| Formula | Symmetry | System | Theory | Remark | Theoretical bandgap [eV] | measured |
|---|---|---|---|---|---|---|
| trigonal SnTiS3Te | P3m1, no. 156 | - | HSE06+D3(BJ) | - | 0.00 | - |
| tetragonal Ag4CoS3 (silver cobalt sulfide) | I4/mmm, no. 139 | - | r2SCAN+rVV10 | - | 0.00 | - |
| orthorhombic SrCO3 | Ama2, no. 40 | - | DFT (r2SCAN) | - | 5.23 | - |
| hexagonal Sc5Ge3 (scandium germanide) | P6_3/mcm, no. 193 | - | DFT (r2SCAN) | - | 0.00 | - |
| hexagonal SnMgSe2 (tin magnesium selenide) | P6_3mc, no. 186 | - | DFT (LDA) | - | 0.79 | - |
| orthorhombic Mg2SO | Cmmm, no. 65 | - | DSH | - | 4.52 | - |
| MgPdTi6S12 | C2/m | - | hybrid DFT (HSE06) | - | 0.00 | - |
| triclinic C11H15LaO10 | P-1, no. 2 | - | hybrid DFT (HSE06) | - | 4.02 | - |
| BaMgF4 | Cmc21 | - | B3LYP | - | 9.27 | optical gap 9.5 eV (absorption onset from transmission and excitation spectra) |
| trigonal K2PtF6 (potassium platinum fluoride) | P-3m1, no. 164 | - | HSE06@PBE | - | 4.75 | - |
| monoclinic RbSbB2O6 | Cc, no. 9 | - | hybrid DFT (HSE06) | - | 4.87 | - |
| ZrTiCu4In2 | P4/mmm | - | DFT-PBEsol | - | 0.00 | - |
| cubic LiYC (lithium yttrium carbide) | F-43m, no. 216 | - | GW (G0W0 from r2SCAN) | - | 1.30 | - |
| orthorhombic PdNiPtSi2 (palladium nickel platinum silicide) | Pmc2_1, no. 26 | +2.4% (100) biaxial strain, out-of-plane dimension fixed | r2SCAN+SOC | - | 0.00 | - |
| Y2ZnTiO6 | P21/c | - | hybrid DFT (HSE06) | - | 4.82 | - |
| Y5AsP3 | Cmcm | - | hybrid DFT (HSE06) | - | 0.00 | - |
| trigonal ordered Mg0.5Zn0.5S | P3m1, no. 156 | 2/2 superlattice | hybrid DFT (HSE06) | - | 3.67 | - |
| Mo2PtAu | Cmmm | on the lattice of Nb2PtAu | DFT-PBEsol | - | 0.00 | - |
| ScGaS3 | Pnma | - | hybrid DFT (HSE06) | - | 3.03 | - |
| trigonal CsRb2I3 (cesium rubidium iodide) | P-3m1, no. 164 | - | rSCAN | - | 4.33 | - |
| orthorhombic CaNi2Si (calcium nickel silicide) | Pmmn, no. 59 | - | hybrid DFT (HSE06) | - | 0.00 | - |
| tetragonal SmNi2Sb2 (samarium nickel antimonide) | P4/nmm, no. 129 | - | DFT (r2SCAN) | 4f levels left out | 0.00 | - |
| monoclinic BaV2O6 (barium vanadium oxide) | P2_1/c, no. 14 | (010) surface, 5.3 Å thick | DFT-PBEsol | - | 2.75 | - |
| α-Sr3P2O8 | - | - | DFT (r2SCAN) | - | 6.45 | - |
| orthorhombic CsMnAmSe3 (cesium manganese americium selenide) | Cmcm, no. 63 | - | hybrid DFT (HSE06) | - | 1.48 | - |
| InGaPSb | P2221 | +1% biaxial strain in the (001) plane | PBEsol0 | doubtful: the run may have ended in a false, metastable or unconverged electronic or spin state | 0.46 | - |
| orthorhombic Ta2O5 (tantalum oxide) | Cmmm, no. 65 | +2.4% equibiaxial strain in (010) | hybrid DFT (HSE06) | - | 3.40 | unstrained Ta2O5 (phase not stated): band gap 3.9 eV |
| YTe | P63/mmc | - | hybrid DFT (HSE06) | - | 0.00 | YTe (Fm-3m): band gap 0 eV (a metal, no gap) |
| orthorhombic Yb2Ge (ytterbium germanide) | Pnma, no. 62 | - | hybrid DFT (HSE06) | - | 0.10 | - |
| orthorhombic intermetallic Y2Ir2Cu | Immm, no. 71 | under uniaxial strain of -3% in the [010] direction | DFT (r2SCAN) | - | 0.00 | - |
| tetragonal intermetallic ScCoIn5 | P4/mmm, no. 123 | - | DFT (r2SCAN) | - | 0.00 | - |
| UAu2Sn | I4/mmm | - | hybrid DFT (HSE06) | - | 0.00 | - |